According to PBEsol, marcasite FeS2 (space group Pnnm) (at 10 GPa) has a lowest zone-centre optic mode frequency (negative when imaginary) of 217.7 cm-1, an average κL at room temperature of 96.79 W/mK and a mean κ_lat of the monoisotopic crystal at room temperature of 106.1 W/mK. In the lab, FeS2 (Pa-3) at ambient pressure shows a thermal conductivity of 47.8 W/(m K) (single crystal, 295 K).
According to PET-OMAD-S (machine-learned potential), I1 In1 (space group Cmcm) (P = 1 GPa) has an atomic volume of 32.9 Å³/atom. When I1 In1 (Cmcm) at ambient pressure is measured, the volume is 37.20 Å³/atom (diffraction).
At the r2SCAN level, K1 Na1 O1 (space group P4/nmm) shows an atomic volume of 16.2 Å³/atom.
At the r2SCAN level, cubic SrF2 (space group Fm-3m) ((110) biaxial strain, ε = -1.5%) shows a calculated Eg (direct) of 7.770 eV.
According to r²SCAN+rVV10, Bi1 Cl1 Mg1 O2 (space group P4mm) has an atomic volume of 17.8 Å³/atom.
At the PBEsol level, nickeline (NiAs) (-1.5% uniaxial strain parallel to [0001]) shows a lowest zone-centre optic mode frequency (negative when imaginary) of 111.8 cm-1, a phonon-limited in-plane resistivity ρab at room temperature of 16.82 μΩ·cm, a phonon contribution to the c-axis resistivity at room temperature of 18.38 μΩ·cm, an electron-phonon coupling constant λ of 0.580 and an electron mean free path λ (300 K) of 5.176 nm. Measurements on unstrained NiAs (P63/mmc) find a resistivity of 34 μΩ cm (powder, 300 K, four-lead). Measurements on unstrained NiAs (niccolite, P63/mmc) find a resistivity of 200 μΩ cm (natural mineral sample).
According to r²SCAN+rVV10, Cl1 Lu1 S1 (space group P2_1/c) has a formation energy per atom of -2.44 eV atom⁻¹.
According to PBE+D3(BJ), Cd2BeS2Se (space group P3m1) has a mh* (harmonic average over directions) of 0.372 mₑ.
According to r²SCAN+rVV10, Hg2 O4 Si1 (space group Fddd) has an atomic volume of 13.8 Å³/atom.
At the r2SCAN level, Mg1 Zn1 (space group P6_3/mmc) shows an atomic volume of 17.6 Å³/atom.
According to r2SCAN, Ca1 O6 U2 (space group P-3m1) has a calculated density of 8.60 g/cc and a cohesive energy per atom of 6.90 eV atom⁻¹.
At the r2SCAN level, (H3O)H2SO4(HSO4)·H2O (space group P1) (treated as non-magnetic) shows a calculated density of 1.88 g/cc and a cohesive energy per atom of 3.81 eV atom⁻¹.
According to MACE-MPA-0 (machine-learned potential), Al4 Sr1 (space group I4/mmm) has a formation energy per atom of -0.23 eV atom⁻¹.
At the GW (G0W0 from PBE) level, Ca1 P2 Zn2 (space group P-3m1) shows a calculated Eg (direct) of 1.795 eV.
At the MACE-MPA-0+D3(BJ) (machine-learned potential) level, a sheet of Sb2Te3 (space group Pnma) (1 layer) shows a cleaving energy of 0.51 J m⁻².
According to PBEsol, Ba1 H3 Pd1 (space group Pm-3m) has an atomic volume of 12.1 Å³/atom.
According to PBE, Tb2SnS5 (space group Pbam) has a calculated density of 5.83 g/cc and an energy above the convex hull of competing phases of 22 meV per atom. When it is measured, the density is 6.002 g/cm³ (orthorhombic, from X-ray cell).
According to Boltzmann equation in PET-MAD, on a structure that the potential relaxed and DFT didn't, Mg1 S1 Se2 Zn2 (space group P3m1) (temperature: 300) has a proportion of lattice thermal conductivity due to interband phonon tunnelling at room temperature (Boltzmann transport, machine-learned interatomic potential) of 2 %, a MLIP-BTE ratio of four-phonon to total scattering for heat-conducting modes at room temperature of 11 % and a Λ at κ_cum/κL = 0.5 (MLP-based phonon BTE, 300 K) of 82.7 nm.
At the rev-vdW-DF2 level, Cu2 Te1 (space group R-3m) shows a formation energy per atom of -0.01 eV atom⁻¹. Measurements on Cu2 Te1 (phase not stated) find a formation enthalpy of -10 kcal/mol (298 K).
At the HSE06 level, zinc blende AlAs (uniaxially strained by -3.6% along [110], zero transverse strain) shows a calculated Eg (direct) of 2.884 eV. Measurements on unstrained AlAs (F-43m) find a smallest direct gap of 3.0 eV (approximate).
According to HSE06+D3, NaPb2IF4 (space group P4mm) has a calculated energy gap of 3.62 eV.
According to r2SCAN, Au1 K1 Te2 (space group P4/mbm) has an atomic volume of 34.1 Å³/atom.
According to PBE, Lu1 Se2 Tl1 (space group R-3m) has a net magnetization of 0.00 μB/atom.
At the r2SCAN level, O7 Sc2 Ti2 (space group C2/m) shows a calculated density of 3.43 g/cc and a cohesive energy per atom of 6.95 eV atom⁻¹.
At the DD-RSH-CAM with spin-orbit coupling level, Br3 K1 Mg1 (space group Pnma) shows a calculated excess of the smallest direct bandgap over the fundamental bandgap at the DD-RSH-CAM level of 0.00 eV.
At the PBE level, Ca1 F6 Sn2 (space group Ibam) shows a net magnetization of 0.00 μB/atom.
At the HSE06 level, C2 O6 Rb1 Sc1 (space group R-3m) shows a bulk modulus calculated with the HSE06 hybrid functional of 47 GPa, a modulus of rigidity from HSE06 of 27 GPa and a HSE06 Young's modulus of 67 GPa.
According to PBEsol, Hg1 Y1 (space group Pm-3m) has a formation energy per atom of -0.62 eV atom⁻¹.
According to r2SCAN, ZrZnGe (space group P4/nmm) (no spin) has a bulk modulus of 121 GPa.
At the r2SCAN level, Al1 Eu1 Ge1 H1 (space group P3m1) shows an elongation of the Wulff shape of 1, an ECS flatness of 1.2, a weighted surface energy γ̄ (Wulff shape) of 1.05 J m⁻², a nanoparticle formation energy (size 5 nm) of -0.490 eV atom⁻¹, a Wulff shape sphericity Ψ of 0.96 and an A({0001})/A_total from the Wulff construction of 15 %.
According to r²SCAN+U, CoMnF5 (space group C2/c) has a largest local moment of 4.09 μB, a magnetization of 0.13 T and a ferromagnetic stabilization energy relative to the lowest competing magnetic order of -140 meV per magnetic atom.
According to PBE, Cl3 Cr1 Rb1 (space group Pm-3m) has a net magnetization of 0.80 μB/atom.